DFT results

FeLaO3 in No. 74, ε_biax = -1.6% in the (001) plane
functional: PBEsol+DMFT
computed VBM–CBM gap: 2.29 eV

BaPdPtBi2 in P21/m
functional: r2SCAN+rVV10
average partial charge on barium by Bader partitioning: 1.30 e
average partial charge on palladium by Bader partitioning: -0.68 e
average partial charge on platinum by Bader partitioning: -0.87 e
average partial charge on bismuth by Bader partitioning: 0.13 e

C49 TiSi2 in No. 63, uniaxial strain ∥ [001]: +3%
functional: rMS-RPBEl
V/N: 14.5 Å³ per atom
lab value: unstrained TiSi2 (Fddd): volume 14.14 Å³/atom (diffraction)

Rb2SiBrCl5 in No. 107
functional: r2SCAN+rVV10
average Bader volume per Rb atom: 26.3 Å3
average Bader volume per Si atom: 4.7 Å3
average Bader volume per Br atom: 33.4 Å3
average Bader volume per Cl atom: 29.5 Å3

Ni2ZrRuCl12 in P312
functional: r2SCAN+U+rVV10
modulus of elasticity in shear: 12 GPa
Young's modulus of elasticity: 30 GPa

perovskite CrInO3, (140)-oriented surface
functional: r2SCAN
surface formation energy: 1.82 J/m^2

Ti5Ge in No. 11
functional: r2SCAN
largest atomic magnetic moment: 0.59 Bohr magnetons
Js: 0.02 T
magnitude of the spin polarisation P at the Fermi energy: 6 %
FM stabilisation energy against the most favourable competing order: -7 meV per magnetic atom

MoSr2O4 in No. 61, (100)-oriented surface, terminated by a half-occupied layer of O, with Sr2MoO2 beneath
functional: r2SCAN+U
isotropic surface stress f (tensile positive): 0.8 N/m

Mg2Ag5Al3 in C2/m
functional: r2SCAN
real relative permittivity (n² − k²) at 633 nm: -13
imaginary part of the relative permittivity at 633 nm: 25

TiO2 in I41/amd, S migration by the vacancy mechanism, anatase, on O's site, paired with a vacancy of O, charge +2
functional: HSE06
3D migration barrier: 2.00 eV

TiCu2S3 in No. 36
functional: r2SCAN
average Bader volume per Cu atom: 13.5 Å3
average Bader volume per Ti atom: 10.6 Å3
average Bader volume per S atom: 24.6 Å3

Cu2GaMnSe4 in Fmm2
functional: CHGNet 0.3.0 (machine-learned potential)
V/N: 22.4 Å³ per atom

AlCo4Ti5 in No. 123
functional: PBEsol
magnetization M: 0.23 μ_B/atom

TaCu3TeSe3 in No. 160
functional: r2SCAN
remark: signs depend on the cell's orientation
r33 (ionic): 0.09 pm/V
r13 (ionic): -0.09 pm/V
r51 (ionic): -0.28 pm/V
r22 (ionic): -0.07 pm/V

glassy Zr0.3333O0.6667, Yb replacing Zr, mean of the individual site values
functional: HSE06
remark: this method failed its lab check; a learned potential made the glass
charge-state transition level (1-/0) referenced to the VBM: 0.94 eV
charge-state transition level (1-/0) under the CBM: 4.27 eV
charge-state transition level (2-/1-) referenced to the VBM: 4.73 eV
charge-state transition level (2-/1-) under the CBM: 0.48 eV

In4GeSb2Te in No. 121, electrons in the conduction band
functional: r2SCAN + SOC
remark: The undoped crystal's own electrons and holes change the coefficient by 10 μV/K or more up to 10¹⁸ per cm³ at 600 K and up to 10¹⁹ at 900 K, and the second set's often at heavier doping and lower temperature too. Those values hang on the gap, and on giving electrons and holes the same relaxation time. r2SCAN usually makes a gap too narrow. HSE06 gives these bands a gap of 0.22 eV
300 K Seebeck coefficient when doped to 1e+18 carriers per cubic centimeter: -66 uV/K
300 K Seebeck coefficient when doped to 1e+19 carriers per cubic centimeter: -33 uV/K

Cu2Mo5Ru in No. 187, fixed RuCo5Cu2 cell
functional: PBEsol
DOS within ~0.2 eV of EF: 0.974 states/eV per atom

GaSrLiN2 in No. 12, temp. 600 K
functional: r2SCAN
frequency below which phonons contribute 50% of κL in 100 nm grains: 61 1/cm
frequency below which phonons contribute 90% of κL in 100 nm grains: 190 1/cm

Y3Ni2Ir7 in R-3m
functional: r2SCAN
elastic constant C11: 349 GPa
elastic constant C12: 182 GPa
elastic constant C13: 138 GPa
elastic constant C33: 358 GPa
elastic constant C44: 67.4 GPa
elastic constant C14: 20.5 GPa

C18H18N2 in No. 2
functional: r2SCAN+rVV10
elastic constant C44: 6.2 GPa
elastic constant C55: 8.7 GPa
elastic constant C66: 11.5 GPa
elastic constant C14: -0.3 GPa
elastic constant C15: -2.8 GPa
elastic constant C16: 2.4 GPa

Ni15CrSb4 in No. 123
functional: r2SCAN
magnetization M: 0.20 μ_B/atom

hexagonal Nb3Se4(10-10) on an α-Co2Si(100) substrate
functional: r2SCAN+rVV10
W_sep: 2.42 J/m^2
shortest nearest-neighbor distance across the interface: 2.27 Å
Φ(Nb3Se4) − Φ(Co2Si): -0.49 eV

ZnHgSe2 in No. 122, electrons in the conduction band
functional: r2SCAN + SOC
remark: The undoped crystal's own electrons and holes change the coefficient by 10 μV/K or more up to 10¹⁸ per cm³ at 900 K, and the second set's often at heavier doping and lower temperature too. Those values hang on the gap, and on giving electrons and holes the same relaxation time. r2SCAN usually makes a gap too narrow. HSE06 gives these bands a gap of 0.92 eV
900 K Seebeck coefficient when doped to 1e+18 carriers per cubic centimeter: -197 uV/K
900 K Seebeck coefficient when doped to 1e+19 carriers per cubic centimeter: -131 uV/K

W3NbO8 in No. 47
functional: PBEsol
ΔEf: -2.10 eV/atom

Al10Fe2Th in No. 63
functional: r2SCAN
ΔEf: -0.29 eV/atom

β-CaP2O6
functional: r2SCAN
electron effective mass in a direction tilted 8 degrees from the perpendicular to the ab plane: 0.59 mₑ
effective mass of electrons in the plane perpendicular to that direction: 0.55 mₑ

C14H19NO in No. 4
functional: r2SCAN+rVV10 shifted to the HSE06 gap
n(0): 1.68
electronic contribution to the dielectric constant: 2.81
refractive index n (λ = 589 nm): 1.70
birefringence Δn at long wavelengths: 0.115
589 nm birefringence: 0.129
Abbe number Vd: 34

Ni7YO12 in No. 204
functional: r2SCAN
Curie point: 431 K
magnetic transition temperature (MFA): 645 K
θCW: 391 K
energy span of the magnon dispersion: 847 meV

Ag2GeS3 in No. 9
functional: r2SCAN
average Bader volume per Ag atom: 21.8 Å3
average Bader volume per Ge atom: 13.5 Å3
average Bader volume per S atom: 25.4 Å3

U2KO6 in No. 216
functional: r2SCAN+U
computed VBM–CBM gap: 1.52 eV

Zr(SO4)2·4H2O in Fddd
functional: r2SCAN+rVV10
average partial charge on zirconium by Bader partitioning: 2.86 e
average partial charge on hydrogen by Bader partitioning: 0.66 e
average partial charge on sulfur by Bader partitioning: 4.12 e
average partial charge on oxygen by Bader partitioning: -1.37 e

ZnSrBaTeO6 in No. 134, (111)-oriented surface
functional: HSE06, as a correction to r2SCAN+rVV10
surface HSE06 ionization potential: 5.86 eV
surface electron affinity χ calculated with HSE06: 2.85 eV